{"compound": "LiKTe", "space_group": "P63/mmc", "method": "r²SCAN+rVV10", "volumetric mass density [g/cc]": 3.15, "atomization energy per atom [eV/atom]": 2.90}
{"compound": "HgPb2Te3", "space_group": "P-3m1", "method": "PET-OMAD-S (machine-learned potential)", "softest optical mode frequency at q = 0 (negative if unstable) [cm⁻¹]": 38.86}
{"compound": "Co2U3Si7", "space_group": "Cmmm", "method": "the Hubbard-I limit (on PBEsol, with multiplets scaled as the lanthanides' are)", "f-ion valence in the Hubbard-I approximation": 4, "energy to transfer an electron from the valence band to the f shell (Hubbard-I) [eV]": 0.6}
{"compound": "CsTaB2O6", "space_group": "R3m", "method": "r²SCAN", "net magnetic moment μ [Bohr magnetons per atom]": 0.00}
{"compound": "InLiP2Se6", "space_group": "P-31c", "method": "an optimally tuned hybrid (PBE-based, with a spin-orbit correction)", "offset of the lowest direct gap above the band gap, calculated with the optimally tuned hybrid [eV]": 0.19}
{"compound": "BaMn2P2", "space_group": "I4/mmm", "method": "r²SCAN+rVV10", "electron band mass [m_0]": 0.33}
{"compound": "CuRb2As", "space_group": "Cmcm", "method": "HSEsol", "net magnetic moment μ [Bohr magnetons per atom]": 0.00}
{"compound": "TaSbO4", "space_group": "Cc", "method": "at 0 K, r²SCAN", "max. clamped EO coefficient r_ij [pm/V]": 59.06, "maximum clamped electro-optic figure of merit n³r [pm/V]": 816.5, "largest clamped electro-optic figure of merit n³r/ε with ε along the field [pm/V]": 8.92}
{"compound": "rock-salt scandium nitride", "space_group": "Fm-3m", "system": "+2.4% uniaxial strain parallel to [110]", "method": "PW91", "volume per atom [Å³ per atom]": 11.6, "lab value": "unstrained ScN (Fm-3m): volume = 11.39 Å³/atom (diffraction)"}
{"compound": "NbTa2CN2", "space_group": "P3m1", "method": "PBEsol", "elastic modulus C33 [GPa]": 834.5, "elastic modulus C44 [GPa]": 190.3, "intraband plasma frequency ω_p (isotropic average) [eV]": 3.953, "ab-plane unscreened plasma frequency [eV]": 4.731, "free-carrier plasma energy in the c direction [eV]": 1.458, "ρ_0λ averaged over transport directions [10⁻¹⁶ Ω m²]": 13.77}
{"compound": "1T-iridium ditelluride", "method": "r²SCAN", "volumetric mass density [g/cc]": 9.88, "decomposition energy (negative if stable) [meV/atom]": 37, "atomization energy per atom [eV/atom]": 4.20, "Fermi-level density of states [per eV per atom]": 0.60, "lab value": "density = 10.3 g/cm³ (X-ray density)"}
{"compound": "Cu3Pt2", "space_group": "P-3m1", "method": "LDA", "volume per atom [Å³ per atom]": 14.3}
{"compound": "rock-salt silver bromide", "system": "P = 4 GPa", "method": "PBEsol", "compression modulus [GPa]": 73, "lab value": "AgBr (Fm-3m) at ambient pressure: bulk modulus = 40.5 GPa"}
{"compound": "Ni2CaSi2", "space_group": "I4/mmm", "system": "in the LaNi2Si2 lattice", "method": "PBEsol", "ρ_0 × λ (∥ c) [10⁻¹⁶ Ω m²]": 10.85}
{"compound": "RuKO3", "space_group": "R-3c", "method": "r²SCAN", "volumetric mass density [g/cc]": 4.30, "decomposition energy (negative if stable) [meV/atom]": 13, "atomization energy per atom [eV/atom]": 4.53}
{"compound": "Li2BeGeO4", "space_group": "Pmn21", "method": "r²SCAN", "volumetric mass density [g/cc]": 3.59, "atomization energy per atom [eV/atom]": 5.12}
{"compound": "antifluorite diberyllium boride", "space_group": "Fm-3m", "method": "PBE", "compression modulus [GPa]": 146, "lab value": "bulk modulus = 126 GPa (ceramic, ultrasonic velocity)"}
{"compound": "ZrHfCO", "space_group": "P4/mmm", "method": "PBEsol", "softest optical mode frequency at q = 0 (negative if unstable) [cm⁻¹]": 161.6, "phonon resistivity ρ_ph perpendicular to c at T = 300 K [μΩ·cm]": 21.57, "c-axis ρ_e-ph at 300 K [μΩ·cm]": 18.68, "electron-phonon interaction constant lambda": 0.834, "mean free path of electrons at 300 K [nm]": 4.710}
{"compound": "Ti2ZrS6", "space_group": "C2/m", "method": "derived from perturbation theory for the dielectric response (r²SCAN)", "greatest of the three principal refractive indices": 3.92, "largest principal component of the Born dynamical charge on zirconium [e]": 9.37}
{"compound": "ordered Ga0.5Al0.5As", "space_group": "R-3m", "method": "PBEsol", "compression modulus [GPa]": 84}
{"compound": "lanthanum gadolinium oxide", "space_group": "P-3m1", "method": "r²SCAN", "site magnetic moment (max.) [μB]": 6.86, "J_s [T]": 0.00, "E(lowest non-FM order) − E(FM) [meV per magnetic atom]": -3.4}
{"compound": "CaIr2", "space_group": "Fd-3m", "system": "on the lattice of SrIr2", "method": "LDA", "electronic density of states near the Fermi level (within about 0.2 eV) [states/eV per atom]": 0.998}
{"compound": "Li3Ge4Cl11", "space_group": "C2", "method": "r²SCAN+D4", "net magnetic moment μ [Bohr magnetons per atom]": 0.00}
{"compound": "Be2Mn3W3B", "space_group": "P-62m", "method": "r²SCAN", "net magnetic moment μ [Bohr magnetons per atom]": 0.00}
{"compound": "Mn2BF7", "space_group": "C2", "method": "HSE06", "calculated smallest valence-to-conduction band separation at the same k-point [eV]": 5.70, "volumetric mass density [g/cc]": 3.18}
{"compound": "yttrium sesquibromide", "space_group": "C2/m", "method": "HSE06", "calculated bandgap energy [eV]": 1.17}
{"compound": "wurtzite zinc sulfide", "space_group": "P63mc", "system": "biaxial ε_∥ = +1.6%, (0001) plane", "method": "PBEsol", "remark": "without LO-TO splitting", "maximum zone-center phonon frequency (no LO-TO splitting) [cm⁻¹]": 334, "lab value": "unstrained ZnS (F-43m): highest zone-centre phonon = 278 cm⁻¹ (at 16 K, by Raman scattering)"}
{"compound": "GdSeO3Cl", "space_group": "Pnma", "method": "r²SCAN", "volumetric mass density [g/cc]": 4.61, "decomposition energy (negative if stable) [meV/atom]": -48, "atomization energy per atom [eV/atom]": 4.91}
{"compound": "rock-salt SnSb", "space_group": "Fm-3m", "method": "PBEsol", "compression modulus [GPa]": 59}
{"compound": "CdAg2Se2", "space_group": "P21", "method": "r²SCAN+rVV10", "shear modulus of elasticity [GPa]": 13, "modulus of elasticity [GPa]": 36.1}
{"compound": "MoW2C3", "space_group": "P-6m2", "method": "PBEsol", "elastic modulus C33 [GPa]": 955.6, "elastic modulus C44 [GPa]": 304.6, "intraband plasma frequency ω_p (isotropic average) [eV]": 3.635, "ab-plane unscreened plasma frequency [eV]": 3.759, "free-carrier plasma energy in the c direction [eV]": 3.375, "ρ_0λ averaged over transport directions [10⁻¹⁶ Ω m²]": 21.01}
{"compound": "BGaAl2N4", "space_group": "I-4", "method": "PBEsol", "remark": "without LO-TO splitting", "maximum zone-center phonon frequency (no LO-TO splitting) [cm⁻¹]": 787}